Calculated properties

formula & symmetry & system & theory & result & measured \\
\hline
InMnRb6O6 & P21 & - & harmonic phonons (r2SCAN+U, with PBEsol+U's Born charges) & ratio of the lowest phonon gap's upper edge to its lower (1 if there is no gap) by r2SCAN+U 1.05; zero-point energy by r2SCAN+U 37.8 meV per atom; vibrational entropy at 298 K by r2SCAN+U 489 J/(mol K); harmonic heat capacity at 298 K by r2SCAN+U 312 J/(mol K) & - \\
Cs2NiO2 & I4/mmm & - & harmonic phonons (r2SCAN+U, with PBEsol+U's Born charges) & ratio of the lowest phonon gap's upper edge to its lower (1 if there is no gap) by r2SCAN+U 1.1; zero-point energy by r2SCAN+U 36.1 meV per atom; vibrational entropy at 298 K by r2SCAN+U 203.5 J/(mol K); harmonic heat capacity at 298 K by r2SCAN+U 111.0 J/(mol K) & - \\
Fe3Ge2O8 & C2/m & - & harmonic phonons (r2SCAN+U, with PBEsol+U's Born charges) & ratio of the lowest phonon gap's upper edge to its lower (1 if there is no gap) by r2SCAN+U 1.13; zero-point energy by r2SCAN+U 71.2 meV per atom; vibrational entropy at 298 K by r2SCAN+U 242 J/(mol K); harmonic heat capacity at 298 K by r2SCAN+U 240 J/(mol K) & - \\
ZrNi3Y4O14 & R-3m & - & r2SCAN+U, harmonic & ratio of the lowest phonon gap's upper edge to its lower (1 if there is no gap) by r2SCAN+U 1.02; zero-point energy by r2SCAN+U 69.1 meV per atom; vibrational entropy at 298 K by r2SCAN+U 387 J/(mol K) & - \\
rock-salt MnO & Fm-3m & element: O & harmonic phonons (r2SCAN+U, with PBEsol+U's Born charges) & ratio of the lowest phonon gap's upper edge to its lower (1 if there is no gap) by r2SCAN+U 1; zero-point energy by r2SCAN+U 49.6 meV per atom; vibrational entropy at 298 K by r2SCAN+U 46.0 J/(mol K); harmonic heat capacity at 298 K by r2SCAN+U 42.8 J/(mol K); mean frequency of O's phonons by r2SCAN+U 347 cm⁻¹; mean force constant of O by r2SCAN+U 121 N/m & standard entropy = 59.7 J/(mol K) (manganosite, 298 K), heat capacity = 45.4 J/(mol K) (298.15 K, evaluated compilation) \\
alpha-Fe2SiO4 & - & element: Fe & harmonic phonons (r2SCAN+U, with PBEsol+U's Born charges) & ratio of the lowest phonon gap's upper edge to its lower (1 if there is no gap) by r2SCAN+U 1.39; zero-point energy by r2SCAN+U 76.1 meV per atom; vibrational entropy at 298 K by r2SCAN+U 124.6 J/(mol K); harmonic heat capacity at 298 K by r2SCAN+U 126.0 J/(mol K); mean frequency of Fe's vibrations by r2SCAN+U 198 cm⁻¹; mean force constant of Fe by r2SCAN+U 156 N/m & standard entropy = 148 J/(mol K) (fayalite, 298 K), heat capacity = 132.9 J/(mol K) (298.15 K, evaluated table of thermochemical data) \\
CuBF5 & P21/c & - & harmonic phonons (r2SCAN+U+rVV10, with PBEsol+U's Born charges) & ratio of the lowest phonon gap's upper edge to its lower (1 if there is no gap) by r2SCAN+U 1.19; zero-point energy by r2SCAN+U 76.8 meV per atom; vibrational entropy at 298 K by r2SCAN+U 148.4 J/(mol K); harmonic heat capacity at 298 K by r2SCAN+U 125.3 J/(mol K) & - \\
2H delafossite AlCuO2 & - & - & r2SCAN+U, harmonic & ratio of the lowest phonon gap's upper edge to its lower (1 if there is no gap) by r2SCAN+U 1; zero-point energy by r2SCAN+U 77.8 meV per atom; vibrational entropy at 298 K by r2SCAN+U 65.2 J/(mol K) & AlCuO2 (R-3m): standard entropy = 16 cal/(mol K) (298 K) \\
WCl3 & P63/mcm & - & harmonic phonons (r2SCAN+U+rVV10, with PBEsol+U's Born charges) & ratio of the lowest phonon gap's upper edge to its lower (1 if there is no gap) by r2SCAN+U 1.48; zero-point energy by r2SCAN+U 34.3 meV per atom; vibrational entropy at 298 K by r2SCAN+U 136.4 J/(mol K); harmonic heat capacity at 298 K by r2SCAN+U 92.0 J/(mol K) & - \\
Cu3K5O4 & P-1 & - & r2SCAN+U, harmonic & ratio of the lowest phonon gap's upper edge to its lower (1 if there is no gap) by r2SCAN+U 1.03; zero-point energy by r2SCAN+U 40.4 meV per atom; vibrational entropy at 298 K by r2SCAN+U 386 J/(mol K) & - \\
Fe2Mo3O12 & Pbcn & - & harmonic phonons (r2SCAN+U, with PBEsol+U's Born charges) & ratio of the lowest phonon gap's upper edge to its lower (1 if there is no gap) by r2SCAN+U 1.86; zero-point energy by r2SCAN+U 71.5 meV per atom; vibrational entropy at 298 K by r2SCAN+U 366 J/(mol K); harmonic heat capacity at 298 K by r2SCAN+U 314 J/(mol K) & - \\
CuLiO2 & I41/amd & - & r2SCAN+U+rVV10, harmonic & ratio of the lowest phonon gap's upper edge to its lower (1 if there is no gap) by r2SCAN+U 1; zero-point energy by r2SCAN+U 68.9 meV per atom; vibrational entropy at 298 K by r2SCAN+U 62.4 J/(mol K); harmonic heat capacity per volume at 298 K by r2SCAN+U with dispersion forces 3.82 MJ/(m³·K) & - \\